First-principles data

As measured, AgBr (Fm-3m) has a volume of 24.07 Å³/atom (diffraction). When AgBr in P42/mnm is calculated with r2SCAN meta-GGA, the volume per atom is 31.3 Å³ per atom.